{"compound": "Cd5(BO3)3F", "space_group": "Cm", "experiment": "volume 12.13 Å³/atom (293 K, diffraction)", "method": "DFT (r2SCAN)", "atomic volume [Å3/atom]": 12.0}
{"compound": "La2SSe2", "space_group": "#12", "method": "PET-MAD-S 1.6 (machine-learned potential)", "atomic volume [Å3/atom]": 33.1}
{"compound": "rhombohedral samarium metal", "experiment": "volume 33.12 Å³/atom (diffraction)", "method": "LAK", "atomic volume [Å3/atom]": 37.1}
{"compound": "MgRh4WY3", "space_group": "#107", "method": "DFT (r2SCAN)", "atomic volume [Å3/atom]": 18.7}
{"compound": "CrRhAl5", "space_group": "P4/mmm", "method": "DFT (r2SCAN)", "atomic volume [Å3/atom]": 15.7}
{"compound": "Mg2IrCu3", "space_group": "R-3m", "method": "DFT (r2SCAN)", "atomic volume [Å3/atom]": 14.5}
{"compound": "Pd2Zn", "space_group": "#62", "method": "DFT (r2SCAN)", "atomic volume [Å3/atom]": 14.3}
{"compound": "CuS2", "space_group": "Pa-3", "experiment": "volume 16.17 Å³/atom (diffraction)", "method": "r2SCAN+rVV10", "atomic volume [Å3/atom]": 15.9}
{"compound": "LiNbO3-type ZnSnO3", "space_group": "R3c", "method": "MACE-MPA-0 (machine-learned potential)", "atomic volume [Å3/atom]": 11.7}
{"compound": "rutile GeO2", "space_group": "P42/mnm", "experiment": "volume 9.21 Å³/atom (diffraction)", "method": "SevenNet-l3i5 (machine-learned potential)", "atomic volume [Å3/atom]": 9.7}
{"compound": "Cd2TeSe", "space_group": "Cmmm", "method": "hybrid DFT (HSE06)", "atomic volume [Å3/atom]": 33.7}
{"compound": "CuLaZn", "space_group": "#74", "method": "DFT (r2SCAN)", "atomic volume [Å3/atom]": 19.6}
{"compound": "O6Si2Ti", "space_group": "#5", "system": "+2.4% uniaxial strain along [010]", "method": "rigid-ion Morse (force field)", "atomic volume [Å3/atom]": 14.7}
{"compound": "Y4AlSb", "space_group": "F-43m", "method": "DFT (r2SCAN)", "atomic volume [Å3/atom]": 28.4}
{"compound": "NaLiTaNbTe4", "space_group": "C2/m", "method": "PET-MAD-S 1.6 (machine-learned potential)", "atomic volume [Å3/atom]": 24.1}
{"compound": "MgRh3Sr2", "space_group": "#166", "method": "DFT (r2SCAN)", "atomic volume [Å3/atom]": 20.1}
{"compound": "silver aluminum disulfide", "space_group": "#33", "system": "+3% uniaxial strain along [001]", "experiment": "unstrained AgAlS2 (P3m1): volume 18.14 Å³/atom (diffraction)", "method": "r2SCAN+SOC", "atomic volume [Å3/atom]": 21.5}
{"compound": "Co5Ge5Li3ScTiV3", "space_group": "#8", "method": "r2SCAN+rVV10", "atomic volume [Å3/atom]": 12.6}
{"compound": "Mg6Ag5Bi", "space_group": "Immm", "method": "DFT (r2SCAN)", "atomic volume [Å3/atom]": 19.4}
{"compound": "Ti2IrGa3", "space_group": "R-3m", "method": "DFT (PBEsol)", "atomic volume [Å3/atom]": 15.0}
{"compound": "AlAsHNa", "space_group": "#186", "system": "-1% uniaxial strain along [11-20]", "method": "DFT (PBEsol)", "atomic volume [Å3/atom]": 18.4}
{"compound": "NiAg3In2", "space_group": "P-3m1", "method": "hybrid DFT (HSE06)", "atomic volume [Å3/atom]": 17.6}
{"compound": "ScTaPd6", "space_group": "P4/mmm", "method": "PET-OMat-S (machine-learned potential)", "atomic volume [Å3/atom]": 15.8}
{"compound": "WZrGe2", "space_group": "P-6m2", "method": "PET-OMAD-S (machine-learned potential)", "remark": "doubtful: it relaxed to a cell whose proportions differ from the given one's by over 8%", "atomic volume [Å3/atom]": 17.4}
{"compound": "PtCuPS2", "space_group": "Cmc21", "method": "DFT (LDA)", "atomic volume [Å3/atom]": 16.0}
{"compound": "AlBaF6In", "space_group": "#149", "method": "rMS-RPBEl", "remark": "doubtful: it relaxed to a cell whose proportions differ from the given one's by over 8%", "atomic volume [Å3/atom]": 20.8}
{"compound": "orthorhombic strontium metaplumbate", "space_group": "#62", "experiment": "volume 14.54 Å³/atom (diffraction)", "method": "hybrid DFT (HSE06)", "atomic volume [Å3/atom]": 14.6}
{"compound": "O4SnV", "space_group": "#109", "method": "r2SCAN+U", "atomic volume [Å3/atom]": 11.0}
{"compound": "diiridium trisulfide", "space_group": "#60", "method": "r2SCAN0", "atomic volume [Å3/atom]": 15.5}
{"compound": "CdHg5S4Te2", "space_group": "P3m1", "method": "Stillinger-Weber (force field)", "atomic volume [Å3/atom]": 27.5}
{"compound": "CdAtBr", "space_group": "P21/m", "method": "r2SCAN+rVV10", "atomic volume [Å3/atom]": 34.5}
{"compound": "RbKAuBi", "space_group": "Ama2", "method": "DFT (r2SCAN)", "atomic volume [Å3/atom]": 37.8}